When a neutral missing lanthanum atom (V_La) in LaNiO2 (P4/mmm) (under lanthanum-rich conditions) is calculated with r²SCAN+U, the E_f (unrelaxed) is 7.36 eV and the change in total magnetization is 0.0 μ_B.
We ran r²SCAN+rVV10 on a HgIn4Te3(001) slab (Pmn21) (top layer In, then HgTe3 and, on the other side, top layer 3 In, then HgTe3) and found that its average surface formation energy is 0.31 J/m² and its isotropic part of the mean tensile surface stress is 0.1 N/m.
We ran r2SCAN meta-GGA on Mg3MnNi8 (R3m) and found that its compression modulus is 143 GPa.
When Pd3RhTe6 (R3) is calculated with r2SCAN meta-GGA, the formation energy per atom is -0.33 eV per atom.
When a film of amorphous La0.8Si0.2O0.97N0.42 on Si is calculated with dielectric-dependent PBE0 (remark: a learned potential made the glass; this method failed its lab check), the calculated energy gap of the insulator is 3.722 eV.
We ran r2SCAN meta-GGA on Zn4B6O12S (I-43m) and found that its distance to the convex hull is 0.0 meV/atom, its cohesive energy is 5.74 eV per atom and its density is 4.13 g/cm3.
When Er2NiSn6 (Cmmm) is calculated with r2SCAN meta-GGA, the density of states at the Fermi level with spin-orbit coupling is 0.32 per eV per atom.
We ran r²SCAN+rVV10 on an Ag3Au3Ge10P12(0001) slab (R3m) (remark: may be polar) and found that its surface energy γ is 1.05 J/m².
We ran r²SCAN+rVV10 shifted to the HSE06 gap on Ba3PbCl8 (I4/mmm) and found that its energy at which direct absorption first reaches 1 per micrometre is 5.76 eV, its calculated optical absorption onset relative to E_g is 0.27 eV, its energy at which direct absorption first reaches 10 per micrometre is 5.79 eV, its absorption coefficient at 589 nm from direct transitions is 0.00 per μm and its ideal PCE at 0.5 μm absorber thickness (direct transitions only) is 0.0 %.
We ran rigid-ion Morse (force field) on SrCa4O5 (C2/m) and found that its compression modulus is 108 GPa.
We ran PET-OMat-S (machine-learned potential) on SrNiSi (P4/nmm) and found that its lowest zone-center optical phonon frequency (negative if imaginary) is 96.37 cm^-1.
We ran r2SCAN meta-GGA on sillenite-type bismuth silicon oxide and found that its calculated spin-orbit-corrected direct band-gap energy is 2.77 eV.
We ran r2SCAN meta-GGA on VMn2As (Fm-3m) and found that its 450 nm reflectance is 57 %, its 550 nm reflectance is 58 %, its 633 nm reflectance is 60 % and its 650 nm reflectance is 60 %.
We ran r2SCAN meta-GGA on CoNi2Ir8 (C2/m) and found that its formation energy per atom is 0.02 eV per atom.
We ran GAM on a Ga5As2Sb3(100) slab (I-4m2) (6.3 Å thick film) (remark: doubtful: it includes the strain energy of another functional's geometry) and found that its surface energy γ is 0.41 J/m².
When MnMo2S4 (C2/m) is calculated with r2SCAN meta-GGA, the largest on-site spin moment (sphere-integrated) is 4.15 μ_B.
We ran r²SCAN+rVV10 on SrSi6N8(010) with a Mo2C(010) overlayer and found that its smallest cross-interface atomic separation is 1.93 Å and its interface dipole Δ is -0.0663 eV.
When Ba2Cu (Pnma) is calculated with r²SCAN+rVV10, the logarithmic volume derivative of the magnetic moment is -0.04 and the bulk modulus is 9.3 GPa.
We ran PET-MAD-S 1.6+D3(BJ) (machine-learned potential) on Sr2TeI2 (P-3m1) ((0001)-plane biaxial strain: +2%) (remark: without LO-TO splitting) and found that its highest phonon wavenumber at q = 0 (without LO–TO splitting) is 150 cm^-1.
We ran r²SCAN+SOC on Hf5Co4Cu (P4/mmm) and found that its hardness parameter κ is 2.17, its theoretical limit of the magnetic energy product (BH)_max is 13 kJ/m³ and its spin magnetisation is 0.25 T.
When CaLaPd2Zn2 (P-3m1) is calculated with r2SCAN meta-GGA, the intraband plasma frequency is 4.31 eV, the RMS Fermi velocity is 4.46 ×10⁵ m/s, the λ × ρ_0 is 13.7 ×10⁻¹⁶ Ω m², the lowest plasma frequency ω_p is 3.19 eV, the Drude plasma energy (maximum over directions) is 4.77 eV and the ρλ along the most favorable axis is 11.6 ×10⁻¹⁶ Ω m².
We ran r2SCAN meta-GGA on Na3LiPb2O6 (C2/m) (at T = 300 K) and found that its lattice thermal conductivity κ_L of an individual 100 nm crystallite along the a axis is 2.0 W/m·K, its lattice thermal conductivity along the b axis within a single 100 nm grain is 2.0 W/m·K and its lattice contribution to the thermal conductivity along c within one grain of size 100 nm is 1.4 W/m·K.
When RbFeCl3 (C2/c) is calculated with r²SCAN+U, the average Rb Bader charge is 0.89 e, the average Fe Bader charge is 1.35 e and the average Cl Bader charge is -0.75 e.
We ran HSE06 hybrid DFT on Bi2CmO4I (P4/mmm) and found that its calculated minimum direct band gap is 2.11 eV.
We ran r²SCAN+rVV10 on ScP2S6 (R3) (at T = 600 K) and found that its median group velocity of heat-carrying phonons along the direction of lowest thermal conductivity is 1.8 km/s and its median lifetime of the phonons responsible for heat conduction along the hardest heat-flow direction is 9.3 ps.
We ran r²SCAN+rVV10 on Sr3Au2Zn2Sb4 (P-3m1) and found that its average Sr Bader charge is 1.44 e, its average Au Bader charge is -0.91 e, its average Zn Bader charge is 0.36 e and its average Sb Bader charge is -0.81 e.
We ran a calculation of Ce³⁺'s light (r²SCAN+U ΔSCF and a learned potential's force constants) on LiYSiO4 (P21/c) and found that its spectral width of each of the two Ce³⁺ luminescence bands at T = 300 K is 325 meV.
We ran r2SCAN meta-GGA on Li8SnO6 (octalithium stannate) (R-3) and found that its pressure coefficient dω/dp of the highest optical phonon is 8.6 cm-1/GPa, its Grüneisen parameter of the highest-frequency mode is 1.36, its smallest Gruneisen parameter of phonon modes at 50 cm-1 and above is 0.36 and its bulk modulus of elasticity is 103 GPa.
When CaMn2As2 (P-3m1) is calculated with HISS (remark: not the ground state), the magnetic moment is 2.00 μ_B/atom.
We ran MACE-MPA-0 (machine-learned potential) on InTaO4 (indium tantalate) (P21212) and found that its configurational energy (P2/c ordering taken as zero) is 67.72 meV/atom.
When BaInNbO5 (C2/c) is calculated with HSE06 hybrid DFT, the calculated VBM–CBM gap is 4.07 eV.
We ran r2SCAN meta-GGA on cementite-type Pd3Si and found that its RMS atomic displacement (Pd, a axis, 298 K) is 0.083 Å, its u_rms(Pd) along b at 298 K is 0.076 Å, its root mean square atomic displacement (Pd, ∥ c, 298 K) is 0.083 Å, its RMS atomic displacement (Si, a axis, 298 K) is 0.080 Å, its u_rms(Si) along b at 298 K is 0.079 Å and its root mean square atomic displacement (Si, ∥ c, 298 K) is 0.087 Å.